Calculated properties

Task: estimate the r2SCAN+rVV10 result for CdSb$_6$S$_8$I$_4$ (P$\bar{1}$, #2).
Answer: elastic shear modulus 10.5 GPa, modulus of elasticity in tension 27.1 GPa, Poisson ratio (ν) 0.29, theoretical density 4.89 g/cm^3, bulk modulus B 21.0 GPa and universal anisotropy index (5G_V/G$_R$ + K$_V$/K$_R$ − 6) 0.93
Experimentally, CdSb6S8I4 (triclinic) has a density of 4.86 g/cm³ (calculated from X-ray cell).

Q: What does r2SCAN give for TaNbCo (Fmmm, #69)?
A: The elastic shear modulus is 73.5 GPa, the modulus of elasticity in tension is 199 GPa, the Poisson ratio (ν) is 0.35, the theoretical density is 12 g/cm^3, the bulk modulus B is 223 GPa and the universal anisotropy index (5G_V/G$_R$ + K$_V$/K$_R$ − 6) is 0.58.

Q: What does r2SCAN give for Sm3Rh2 (R-3)?
A: The elastic shear modulus is 19.7 GPa, the modulus of elasticity in tension is 54.1 GPa, the Poisson ratio (ν) is 0.37, the theoretical density is 8.94 g/cm^3, the bulk modulus B is 71.1 GPa and the universal anisotropy index (5G_V/G$_R$ + K$_V$/K$_R$ − 6) is 0.12.

Q: What does r2SCAN+rVV10 give for Ca$_2$Ge$_2$Bi (P4/mbm, #127)?
A: The elastic shear modulus is 29.4 GPa, the modulus of elasticity in tension is 74.5 GPa, the Poisson ratio (ν) is 0.26, the theoretical density is 5.68 g/cm^3, the bulk modulus B is 52.5 GPa and the universal anisotropy index (5G_V/G$_R$ + K$_V$/K$_R$ − 6) is 0.26.

Q: What does r2SCAN give for ScInN$_2$ (Pna2$_1$, #33)?
A: The elastic shear modulus is 48 GPa and the modulus of elasticity in tension is 129 GPa.

Q: What does r2SCAN give for PrCuAl$_3$ (I4mm, #107)?
A: The elastic shear modulus is 59.0 GPa, the modulus of elasticity in tension is 145 GPa, the Poisson ratio (ν) is 0.23, the theoretical density is 4.96 g/cm^3, the bulk modulus B is 89.4 GPa and the universal anisotropy index (5G_V/G$_R$ + K$_V$/K$_R$ − 6) is 0.35.

Task: estimate the r2SCAN result for Zn$_3$Fe$_2$GeS$_8$ (P$\bar{4}$2$_1$c, #114).
Answer: elastic shear modulus 26 GPa and modulus of elasticity in tension 66 GPa

Q: What does r2SCAN+U give for thallium cobalt trichloride (Pbca, #61)?
A: The elastic shear modulus is 7.6 GPa, the modulus of elasticity in tension is 20.5 GPa, the Poisson ratio (ν) is 0.34, the theoretical density is 4.92 g/cm^3, the bulk modulus B is 21.8 GPa and the universal anisotropy index (5G_V/G$_R$ + K$_V$/K$_R$ − 6) is 2.1.

Q: What does r2SCAN give for CuAgIn$_4$ (I4/mcm, #140)?
A: The elastic shear modulus is 23.0 GPa, the modulus of elasticity in tension is 62.0 GPa, the Poisson ratio (ν) is 0.35, the theoretical density is 8.24 g/cm^3, the bulk modulus B is 67.0 GPa and the universal anisotropy index (5G_V/G$_R$ + K$_V$/K$_R$ − 6) is 0.11.

Q: What does r2SCAN give for scheelite-type yttrium arsenate?
A: The elastic shear modulus is 76.7 GPa, the modulus of elasticity in tension is 198 GPa, the Poisson ratio (ν) is 0.29, the theoretical density is 5.41 g/cm^3, the bulk modulus B is 158 GPa and the universal anisotropy index (5G_V/G$_R$ + K$_V$/K$_R$ − 6) is 0.29.
As measured, YAsO4 (I41/a) has a bulk modulus of 149 GPa (powder, 295 K, synchrotron XRD in a diamond-anvil cell). As measured, YAsO4 (chernovite (zircon type), I41/amd) has a density of 4.85 g/cm³.

Task: estimate the r2SCAN result for Y$_2$ScFeGe$_3$ (C2/m, #12).
Answer: elastic shear modulus 61 GPa and modulus of elasticity in tension 149 GPa

Q: What does r2SCAN give for Y3PbC (Pm-3m)?
A: The elastic shear modulus is 63.9 GPa, the modulus of elasticity in tension is 153 GPa, the Poisson ratio (ν) is 0.19, the theoretical density is 6.82 g/cm^3, the bulk modulus B is 83.2 GPa and the universal anisotropy index (5G_V/G$_R$ + K$_V$/K$_R$ − 6) is 0.05.

Q: What does r2SCAN give for BaPd$_4$In$_6$ (P$\bar{6}$m2, #187)?
A: The elastic shear modulus is 33.0 GPa, the modulus of elasticity in tension is 87.7 GPa, the Poisson ratio (ν) is 0.33, the theoretical density is 8.73 g/cm^3, the bulk modulus B is 85.8 GPa and the universal anisotropy index (5G_V/G$_R$ + K$_V$/K$_R$ − 6) is 0.06.

Task: estimate the r2SCAN result for NbCrAs$_2$ (P$\bar{3}$m1, #164).
Answer: elastic shear modulus 77 GPa and modulus of elasticity in tension 191 GPa

Task: estimate the r2SCAN result for Zr$_3$ZnC (Pm$\bar{3}$m, #221).
Answer: elastic shear modulus 95 GPa and modulus of elasticity in tension 233 GPa

Q: What does r2SCAN give for CaHf$_2$ZrN$_4$ (P2/m, #10)?
A: The elastic shear modulus is 171 GPa and the modulus of elasticity in tension is 410 GPa.

Q: What does r2SCAN give for ScAlGe$_2$ (I4/mmm, #139)?
A: The elastic shear modulus is 46.0 GPa, the modulus of elasticity in tension is 116 GPa, the Poisson ratio (ν) is 0.26, the theoretical density is 5.10 g/cm^3, the bulk modulus B is 78.5 GPa and the universal anisotropy index (5G_V/G$_R$ + K$_V$/K$_R$ − 6) is 0.84.

Task: estimate the r2SCAN result for Cu$_4$AuSb (F$\bar{4}$3m, #216).
Answer: elastic shear modulus 39.9 GPa, modulus of elasticity in tension 109 GPa, Poisson ratio (ν) 0.36, theoretical density 11 g/cm^3, bulk modulus B 131 GPa and universal anisotropy index (5G_V/G$_R$ + K$_V$/K$_R$ − 6) 0.21

Q: What does r2SCAN give for Zr$_3$MnIr$_2$ (P4/mmm, #123)?
A: The elastic shear modulus is 42.0 GPa, the modulus of elasticity in tension is 115 GPa, the Poisson ratio (ν) is 0.37, the theoretical density is 10.9 g/cm^3, the bulk modulus B is 145 GPa and the universal anisotropy index (5G_V/G$_R$ + K$_V$/K$_R$ − 6) is 1.4.

Q: What does r2SCAN give for 2H-SiC (P63mc)?
A: The elastic shear modulus is 201 GPa and the modulus of elasticity in tension is 466 GPa.
Experimentally, SiC (hexagonal, P63mc) has a Young's modulus of 400 GPa (single crystal, whisker). Experimentally, SiC (α, P63mc) has a shear modulus of 171 GPa.

Q: What does r2SCAN give for MoMnCo$_2$B$_2$ (P2$_1$/m, #11)?
A: The elastic shear modulus is 151 GPa and the modulus of elasticity in tension is 377 GPa.

Task: estimate the r2SCAN result for Ce$_2$IrIn$_8$ (P4/mmm, #123).
Answer: elastic shear modulus 42.6 GPa, modulus of elasticity in tension 106 GPa, Poisson ratio (ν) 0.24, theoretical density 8.56 g/cm^3, bulk modulus B 68.7 GPa and universal anisotropy index (5G_V/G$_R$ + K$_V$/K$_R$ − 6) 0.04
In experiments on it, the bulk modulus is 69.4 GPa (tetragonal Ho2CoGa8 type, powder, 295 K, high-pressure x-ray diffraction).

Q: What does r2SCAN give for MnRu4Al3 (P4/mmm)?
A: The elastic shear modulus is 130 GPa, the modulus of elasticity in tension is 325 GPa, the Poisson ratio (ν) is 0.26, the theoretical density is 8.50 g/cm^3, the bulk modulus B is 221 GPa and the universal anisotropy index (5G_V/G$_R$ + K$_V$/K$_R$ − 6) is 0.16.

Task: estimate the r2SCAN result for Hf$_3$Ti$_2$Sn$_3$ (P6$_3$/mcm, #193).
Answer: elastic shear modulus 58.8 GPa, modulus of elasticity in tension 152 GPa, Poisson ratio (ν) 0.30, theoretical density 10.1 g/cm^3, bulk modulus B 124 GPa and universal anisotropy index (5G_V/G$_R$ + K$_V$/K$_R$ − 6) 0.57

Task: estimate the r2SCAN+rVV10 result for W$_2$Te$_3$Se (P$\bar{6}$m2, #187).
Answer: elastic shear modulus 34.1 GPa, modulus of elasticity in tension 81.0 GPa, Poisson ratio (ν) 0.19, theoretical density 9.44 g/cm^3, bulk modulus B 35.5 GPa and universal anisotropy index (5G_V/G$_R$ + K$_V$/K$_R$ − 6) 2.6

Task: estimate the r2SCAN result for beta-Mg3As2 (P-3m1).
Answer: elastic shear modulus 26.4 GPa, modulus of elasticity in tension 68.8 GPa, Poisson ratio (ν) 0.30, theoretical density 3.49 g/cm^3, bulk modulus B 58.3 GPa and universal anisotropy index (5G_V/G$_R$ + K$_V$/K$_R$ − 6) 2.1
In experiments on Mg3As2 (D5_3, Ia-3), the density is 3.165 g/cm³.

Q: What does r2SCAN give for TaNiRh (P6$_3$/mmc, #194)?
A: The elastic shear modulus is 90.2 GPa, the modulus of elasticity in tension is 243 GPa, the Poisson ratio (ν) is 0.34, the theoretical density is 13.7 g/cm^3, the bulk modulus B is 260 GPa and the universal anisotropy index (5G_V/G$_R$ + K$_V$/K$_R$ − 6) is 0.79.

Task: estimate the r2SCAN result for Hf$_2$NbSi$_2$ (P4/mbm, #127).
Answer: elastic shear modulus 118 GPa, modulus of elasticity in tension 286 GPa, Poisson ratio (ν) 0.22, theoretical density 9.75 g/cm^3, bulk modulus B 167 GPa and universal anisotropy index (5G_V/G$_R$ + K$_V$/K$_R$ − 6) 0.17

Q: What does r2SCAN give for Be$_{31}$ZnC$_{16}$ (I$\bar{4}$3m, #217)?
A: The elastic shear modulus is 223 GPa and the modulus of elasticity in tension is 491 GPa.

Task: estimate the r2SCAN+rVV10 result for zinc-blende silver iodide.
Answer: elastic shear modulus 4 GPa and modulus of elasticity in tension 12 GPa
When AgI (β, P63mc) is measured, the shear modulus is 4.4 GPa and the Young's modulus is 12 GPa.

Q: What does r2SCAN+rVV10 give for Ba$_8$Pt$_3$S (R$\bar{3}$m, #166)?
A: The elastic shear modulus is 6.3 GPa, the modulus of elasticity in tension is 16.9 GPa, the Poisson ratio (ν) is 0.33, the theoretical density is 5.26 g/cm^3, the bulk modulus B is 16.0 GPa and the universal anisotropy index (5G_V/G$_R$ + K$_V$/K$_R$ − 6) is 2.2.

Task: estimate the r2SCAN result for MoB4 (P63/mmc).
Answer: elastic shear modulus 223 GPa and modulus of elasticity in tension 533 GPa